First-principles data

RuCl₂F [No. 71] was studied in r²SCAN+rVV10, where its energy above hull equals 28 meV/atom, its cohesive energy equals 3.70 eV/atom, its states at Fermi level equals 0.49 per eV per atom, its unenhanced Sommerfeld coefficient equals 4.56 mJ/(mol K²) and its density equals 4.19 g/cm³. Within DFT-r2SCAN, WSc₆O₁₂ [No. 148] is found to have a volume at 300 K of 11.45 Å³/atom, a density at 300 K of 4.93 g/cm³, a static bulk modulus of 181 GPa, a bulk modulus at 0 K of 176 GPa, a bulk modulus at 300 K of 174 GPa and a heat capacity at constant pressure at 300 K of 361 J/(mol K). In experiments on it, the volume is 11.66 Å³/atom (diffraction). Within DFT-r2SCAN, Al₂Ni₁₅Ca₂ [No. 166] is found to have an energy above hull of 68 meV/atom, a cohesive energy of 4.43 eV/atom, a states at Fermi level of 0.84 per eV per atom, an unenhanced Sommerfeld coefficient of 37.6 mJ/(mol K²) and a density of 7.03 g/cm³. Ni₂W [No. 71] was studied in PBEsol+DMFT, where its electronic heat capacity coefficient γ equals 4.887 mJ/(mol K²). AgSbTe2 [P4/mmm] was studied in r²SCAN+rVV10, where its energy above hull equals 67 meV/atom, its cohesive energy equals 2.79 eV/atom, its states at Fermi level equals 0.35 per eV per atom, its unenhanced Sommerfeld coefficient equals 3.32 mJ/(mol K²), its density equals 7.26 g/cm³ and its formation energy with spin-orbit coupling equals -0.039 eV/atom. Experimentally, AgSbTe2 (Fm-3m) has a density of 7.12 g/cm³ (X-ray density) and a formation enthalpy of -44.5 kJ/mol (298 K, EMF). MgAg₂GeS₄ [No. 121] was studied in r²SCAN, harmonic, at constant volume, where its harmonic heat capacity at 298 K by r2SCAN equals 180.8 J/(mol K). Within r²SCAN+rVV10, a-Ge₀.₅Te₀.₂₃S₀.₁₇Sn₀.₁ (remark: a learned potential made the glass) is found to have a vibrational entropy at 300 K of 4.83 k_B per atom and a zero-point energy of 26.6 meV/atom. Within a learned potential, quasi-harmonic to first order, at constant pressure, without any electrons' part, on a structure that the potential relaxed and DFT didn't, zircon-type ZrSiO₄ is found to have a heat capacity at constant pressure at 300 K by a learned potential of 98.4 J/(mol K). In the lab, ZrSiO4 (I41/amd) shows a heat capacity of 98.4 J/(mol K) (zircon, 298 K).